Calculations on Ge1 Mn1 Ta1 (P-62m) with r2SCAN meta-GGA yield a K0 of 160 GPa.
With r2SCAN meta-GGA, we obtain for Cs1 In1 O8 S2 (P-3) an E_form of -1.8 eV atom⁻¹.
With r2SCAN meta-GGA, we obtain for Mg1 Sn3 Sr2 Zn4 (P-4m2) a PDOS(EF) of strontium 4d orbitals per eV per atom of Sr of 0.38, a PDOS(EF) of zinc 3d orbitals per eV per atom of Zn of 0.009, a PDOS(EF) of tin 5s orbitals per eV per atom of Sn of 0.025 and a PDOS(EF) of tin 5p orbitals per eV per atom of Sn of 0.36.
Calculations on Ca1 Co1 O6 Te1 (C2) with r2SCAN+U yield an absolute difference between majority- and minority-spin VBM energies of 0.16 eV and an E_CBM(opposite spin) − E_CBM of 0.25 eV.
Calculations on Ag2 F6 Mn1 (P42/mnm) with r2SCAN+U yield a density of states effective mass for electrons of 3.0 mₑ, an effective density of states in the conduction band at 300 K of 1.3e+20 cm⁻³, an energy distance to the next-lowest conduction band with the same spin orientation of 0.00 eV, a separation between Ec↑ and Ec↓ of 1.28 eV, a mh* of 10 mₑ and a density-of-states mass md* for holes of 19 mₑ.
Calculations on Cd1 Cl5 Mn1 Tl1 (C2/c) with r2SCAN+U+rVV10 yield an energy above the ground-state hull of 61 meV/atom, a density of 4.13 g/cm³ and a formation energy E_f calculated with spin–orbit coupling (SOC) of -1.348 eV atom⁻¹.
Calculations on La2YScBi4 (P2/m) with r2SCAN+rVV10 yield a D(EF) of 0.12 per eV per atom.
With HSE06 hybrid DFT, we obtain for the N_O defect in wolframite-type scandium orthotantalate (Wyckoff site 4g, x = 0.28, y = 0.39, z = 0.06) an emission FWHM at 300 K for electron capture in charge state 0 of 0.71 eV.
Calculations on Cr2 Mg1 O8 P2 (P-1) with HSE06 hybrid DFT yield a theoretical direct gap Eg^dir of 3.79 eV.
Calculations on Bi1 La6 Ru3 (P21/m) with r2SCAN meta-GGA yield an average atomic basin volume of lanthanum from Bader analysis of 26.3 Å^3, an average atomic basin volume of ruthenium from Bader analysis of 32.6 Å^3 and an average atomic basin volume of bismuth from Bader analysis of 45.6 Å^3.
With r2SCAN meta-GGA, we obtain for Co1 Pd5 Se1 (P4/mmm) a Co 3d electron count per atom (filled states) of 7.4, a barycentre of the filled part of the Co 3d band referenced to the Fermi energy of -3.08 eV, a Pd 4d electron count per atom (filled states) of 9.3, a barycentre of the filled part of the Pd 4d band referenced to the Fermi energy of -2.93 eV, a Se 4p electron count per atom (filled states) of 4.3 and a barycentre of the filled part of the Se 4p band referenced to the Fermi energy of -5.56 eV.
With r2SCAN meta-GGA, we obtain for Pd2Au6Al (C2/m) a Pd 4d electron count per atom (filled states) of 9.4, a barycentre of the filled part of the Pd 4d band referenced to the Fermi energy of -2.96 eV, an Au 5d electron count per atom (filled states) of 9.7, a barycentre of the filled part of the Au 5d band referenced to the Fermi energy of -4.37 eV, an Al 3p electron count per atom (filled states) of 2.2 and a barycentre of the filled part of the Al 3p band referenced to the Fermi energy of -4.58 eV.
With r2SCAN meta-GGA, we obtain for Au1 La3 Ni8 (R3m) an average Bader charge of La of 1.24 e, an average Bader charge of Ni of -0.38 e and an average Bader charge of Au of -0.69 e.
With r2SCAN meta-GGA, we obtain for Al1 Pd5 Ta1 (P4/mmm) a Ta 5d electron count per atom (filled states) of 3.6, a barycentre of the filled part of the Ta 5d band referenced to the Fermi energy of -3.94 eV, a Pd 4d electron count per atom (filled states) of 9.3, a barycentre of the filled part of the Pd 4d band referenced to the Fermi energy of -4.14 eV, an Al 3p electron count per atom (filled states) of 2.2 and a barycentre of the filled part of the Al 3p band referenced to the Fermi energy of -3.89 eV.
Calculations on C13H12Cl2N2OZn (P-1) with vdW-DF-cx (remark: doubtful) yield a CBM effective mass of 6.49 mₑ.
Calculations on AlN(000-1) covered by Ni2In with r2SCAN with HSE06 band edges (remark: this method failed its lab check) yield a φBn of 3.44 eV and a φBp of 2.17 eV.
Calculations on the Vac_W^× defect (8-fold site) in B3 W2 (Imm2) (supercell size: 25 atoms, chemical potential limit: B-rich) with r2SCAN+SOC yield an energy of formation of 2.7 eV.
With r2SCAN meta-GGA, we obtain for Ag1 Au1 Nb1 (P4/nmm) a plasma energy ħω_p of 5.02 eV, a root-mean-square Fermi velocity of 6.92 ×10⁵ m/s, a λ × ρ0 of 14.6 ×10⁻¹⁶ Ω m², a ħω_p,min of 4.04 eV, a largest principal value of ωp of 5.45 eV and a resistivity scaling figure of merit ρλ for the best axis of 12.5 ×10⁻¹⁶ Ω m².
With r2SCAN meta-GGA, we obtain for Al2 Ge1 Sc1 (I4/mmm) a product of resistivity and electron mean free path along the least favourable axis of 14.4 ×10⁻¹⁶ Ω m².
Calculations on Ba1 Cu1 Ga1 Mg1 (R3m) with r2SCAN meta-GGA yield a D(EF) of 0.46 per eV per atom.
With DFT (PBEsol), we obtain for Bi2 Zn1 (P6/mmm) a density of 9.726 g/cm³, an average distance from each atom to its closest neighbor of 3.167 angstrom, an a-axis length of 5.426 angstrom, a length of lattice vector c of 3.236 angstrom and an average Zn-site bond length (14 nearest neighbors) of 3.485 angstrom.
With r2SCAN meta-GGA, we obtain for O24 Os4 Sr11 (C2/c) a mean atomic volume of 14 Å³ per atom. In the lab, O24 Os4 Sr11 (C2/c) shows a volume of 14.42 Å³/atom (diffraction).
Calculations on Al1 Pt1 Ta1 (F-43m) (with the lattice vectors of TaPtGa) with r2SCAN meta-GGA yield an average distance from each atom to its closest neighbor of 2.607 angstrom and an average Al-site bond length (4 nearest neighbors) of 2.607 angstrom.
With r2SCAN meta-GGA, we obtain for Ag3 F2 Se1 (Immm) an a-axis length of 3.444 angstrom, a b-axis length of 5.239 angstrom, a length of lattice vector c of 11.14 angstrom, a density of 7.277 g/cm³ and an average distance from each atom to its closest neighbor of 2.415 angstrom.
Calculations on potassium difluorophosphate (KPO2F2) (Pnma) with r2SCAN meta-GGA yield a dimensionless Fröhlich coupling strength for electrons of 5.23, a polaron binding energy for electrons of 171 meV, a polaron-renormalized electron effective mass of 2.5 mₑ and an average LO phonon energy of 30 meV.
Calculations on Ag5 Cl2 F3 (C2/m) with r2SCAN meta-GGA yield an average atomic basin volume of silver from Bader analysis of 18.0 Å^3, an average atomic basin volume of chlorine from Bader analysis of 22.5 Å^3 and an average atomic basin volume of fluorine from Bader analysis of 12.4 Å^3.
Calculations on an YPtSb(110)/KI(100) heterostructure with r2SCAN+rVV10 with HSE06 band edges yield a valence-band edge of YPtSb above that of KI of 3.64 eV and a conduction-band edge of YPtSb above that of KI of -0.425 eV.
Calculations on Ba2 Mo3 O10 (C2/m) (calculated at 300 K) with r2SCAN+U yield a force from third-order IFCs as % of that from second-order IFCs at classical thermal displacements of 16, a percent of heat-carrying phonon scattering due to four-phonon processes of 21 and a coherence contribution to lattice thermal conductivity in percent of 40.
With r2SCAN meta-GGA, we obtain for In3 Mo1 Pt12 (P4/mmm) an average Bader charge of Mo of 1.31 e, an average Bader charge of Pt of -0.39 e and an average Bader charge of In of 1.12 e.
With evGW0@r2SCAN, we obtain for Ga1 In3 N5 Y1 (R3m) a theoretical band-gap energy of 0.8 eV.
Calculations on Cl2 Eu2 O3 Si1 (I4/m) with r2SCAN shifted to the HSE06 gap yield a direct absorption edge (α = 1 μm⁻¹) of 3.48 eV, a theoretical offset of the absorption onset above the band gap of 0.44 eV, a direct absorption edge (α = 10 μm⁻¹) of 3.93 eV, a direct-transition absorption coefficient α(589 nm) of 0.00 per μm and a maximum theoretical PV efficiency for a 0.5-micrometer-thick absorber (direct absorption only) of 1.6 %.
With r2SCAN meta-GGA, we obtain for C2 Cs1 O2 (C2/m) a hole mass along the b-axis of 2.9 mₑ, a hole eff. mass (4° from [10−1]) of 12 mₑ and a hole effective mass at 27° from the c* axis of 18 mₑ.